Computed values

SCAN0 predicts that triclinic Pb₃MgTeS₂Se [P1] (P = 1.5 GPa) has a calculated smallest direct gap of 2.289 eV.

DFT-r2SCAN predicts that Au2Ga2SiO4 [P21/c] has a formation energy of -1.75 eV per atom.

r2SCAN+U predicts that monoclinic NpUSr₂O₆ [P2₁/c] has a calculated least direct gap of 0.96 eV and a calculated band gap with spin-orbit coupling of 0.87 eV.

DFT-r2SCAN gives rhombohedral Nb₄Ba₅LiO₁₅ [R-3m] a magnetic moment of 0.04 μB per atom.

DFT-r2SCAN predicts that orthorhombic Ag₃P₂O₇ [Imma] (remark: without LO-TO splitting) has a highest zone-center phonon of 1120 cm⁻¹.

an optimally tuned hybrid (PBE-based, with a spin-orbit correction) gives monoclinic Al₂Ge₂O₇ [C2/c] a calculated excess of the least direct gap over the band gap, by the optimally tuned hybrid of 0.00 eV.

DFT-r2SCAN predicts that orthorhombic Pd₅Mg₂As [Pbam] has a resistivity times mean free path along worst axis of 24.8 ×10⁻¹⁶ Ω m².

DFT-r2SCAN gives rhombohedral Ir₁₂CaB₆ [R-3m] a colour CIELAB (L*) of 80, a colour CIELAB (a*) of 1, a colour CIELAB (b*) of 1 and a colour CIELAB (C*) of 1.

DFT-r2SCAN predicts that rhombohedral IrSr₃KO₆ [R-3c] has a sizes of spin moments (with spin-orbit coupling, Ir) of 0.63 μB.

r2SCAN with HSE06 band edges gives TaW deposited on a-HfO₂ (remark: a learned potential made the glass; doubtful) a hole barrier of 4.045 eV.

DFT-r2SCAN predicts that hexagonal Ag₂PtPd [P6₃/mmc] has a calculated band gap with spin-orbit coupling of 0.00 eV.

DFT-r2SCAN gives tetragonal PdNiV₂ [P4/mmm] a nearest neighbours (Ni–Pd) of 2.59 Å and a nearest neighbours (V–V) of 2.59 Å.

DFT-HSE06 predicts that orthorhombic MgAg₇ [Fmmm] has a density of states within about 0.2 eV of the Fermi level of 0.250 states/eV per atom.

r2SCAN+U gives monoclinic VScLa₂O₆ [P2₁/c] a rms displacement at 298 K (V, a) of 0.057 Å, a rms displacement at 298 K (V, b) of 0.058 Å, a rms displacement at 298 K (V, c) of 0.056 Å, a rms displacement at 298 K (O, a) of 0.080 Å, a rms displacement at 298 K (O, b) of 0.084 Å and a rms displacement at 298 K (O, c) of 0.082 Å.

r2SCAN+U+rVV10 gives KNiRhBr6 [P312] an electron mass (in the ab plane) of 6.5 m_e and an electron mass (along c) of 3.8 m_e.

DFT-r2SCAN predicts that tetragonal InRbTe₂ [I4/mcm] (remark: no self-trapped carrier was found) has a hole self-trapping energy of 0.00 eV.

PET-OMAD-S (machine-learned potential) gives tetragonal Sn₂VTa [I4mm] (P = 1 GPa) a volume of 20.3 Å³ per atom.

DFT-r2SCAN gives LaNiRhGe2 [I-4m2] a quadrupole coupling size (Ge) of 37.9 MHz and a highest NQR line (Ge) of 6.22 MHz.

DFT-r2SCAN predicts that tetragonal CrTa₂B₂ [P4/mbm] has an electron phonon coupling lambda of 0.20, a three lowest branches share of lambda of 14 %, a superconducting temperature of 0.00 K, a superconducting temperature anisotropic of 0.00 K, a Sommerfeld coefficient with phonon enhancement of 4.2 mJ/(K² mol of formula units) and a states of both spins at Fermi level of 0.30 per eV per atom.

SCAN gives orthorhombic WAg₂O₄ [Pnn2] (remark: without LO-TO splitting) a highest zone-center phonon of 888 cm⁻¹. As measured, WAg2O4 (Fd-3m) has a highest zone-centre phonon of 912 cm⁻¹ (powder, micro-Raman).

DFT-r2SCAN predicts that chalcopyrite ZnSiP2 [I-42d] (at 5 GPa) has a static dielectric constant of 11.0. Experiment gives ZnSiP2 (I-42d) at ambient pressure a static permittivity of 11.2.

r2SCAN with HSE06 band edges gives the point defect F_O in YAM (Al₂Y₄O₉) (4e site, x = 0.08, y = 0.51, z = 0.39, in the growth limit that most favours the defect) a formation energy with Fermi level at valence band top (charge +1) of -4.21 eV and a formation energy with Fermi level at valence band top (charge -1) of 7.04 eV.

r2SCAN+rVV10 predicts that monoclinic CrCsP₂Se₆S [C2] has a band centre from the valence band top (filled shells, Se 4p) of -2.27 eV, an electrons per atom (filled shells, S 3p) of 4.4 and a band centre from the valence band top (filled shells, S 3p) of -3.61 eV.

revPBE gives orthorhombic ZrCuRbSe₃ [Cmcm] a calculated band gap of 0.33 eV. In the lab, it shows a band gap of 0.95 eV (diffuse reflectance).

r2SCAN+U predicts that monoclinic Ni₃SnP₄O₁₆ [Pm] has a states at the Fermi level of 0.080 per eV per atom.

DFT-r2SCAN gives tetragonal Zn₂₂Pu₃ [I4₁/amd] a states at the Fermi level per eV per atom of its element (Pu 6d) of 0.62, a states at the Fermi level per eV per atom of its element (Pu 5f) of 1.84 and a states at the Fermi level per eV per atom of its element (Zn 3d) of 0.007.

DFT-r2SCAN predicts that Ca2MgIr2Sn3 [Cm] has a plasma frequency of 3.76 eV, a rms Fermi velocity of 5.41 ×10⁵ m/s, a resistivity times mean free path of 19.7 ×10⁻¹⁶ Ω m², a lowest plasma frequency of 2.91 eV, a highest plasma frequency of 4.61 eV and a resistivity times mean free path along best axis of 13.5 ×10⁻¹⁶ Ω m².

DD-RSH-CAM predicts that S vacancy in 2H-MoS2 [P63/mmc] (remark: The perfect crystal gains by a distortion that a defect or a carrier set off in another calculation, so it is probably unstable at 0 K, and these numbers are for the undistorted form) has a zero phonon line (hole capture at charge -1) of 0.82 eV, a relaxation energy (hole capture at charge -1) of 0.08 eV, an emission peak if radiative (hole capture at charge -1) of 0.74 eV and an emission width at 300 K (hole capture at charge -1) of 0.15 eV.

DFT-r2SCAN gives hexagonal HoK₃Si₂O₇ [P6₃/mcm] a hole mass (in the ab plane) of 1.6 m_e and a hole mass (along c) of 9.7 m_e.

r2SCAN with spin–orbit coupling predicts that p-type conduction in tetragonal ZnBaAsF [P4/nmm] (remark: The undoped crystal's own electrons and holes change the coefficient by 10 μV/K or more up to 10¹⁸ per cm³ at 600 K and up to 10¹⁹ at 900 K, and the second set's often at heavier doping and lower temperature too. Those values, of which some even have their sign reversed, hang on the gap, and on giving electrons and holes the same relaxation time. r2SCAN usually makes a gap too narrow. HSE06 gives these bands a gap of 0.91 eV) has a highest power factor over relaxation time (with a coefficient of at least 100 microvolt per K, 300 K) of 7.2 ×10¹⁰ W/(m K² s).

PBEsol+DMFT at 600 K gives hausmannite (Mn₃O₄) a magnetic ions' share of the states at the poorer edge of the gap by DMFT, taken as 0 if there is no gap or a wide band sets it of 63 %.

DFT-r2SCAN predicts that Pb3AlF9·H2O [P-1] has a vibrational free energy (50 K) of 78 meV/atom, a vibrational free energy (100 K) of 75 meV/atom, a vibrational free energy (200 K) of 59 meV/atom, a vibrational free energy (298 K) of 35 meV/atom, a vibrational free energy (600 K) of -75 meV/atom and a vibrational free energy (1000 K) of -275 meV/atom.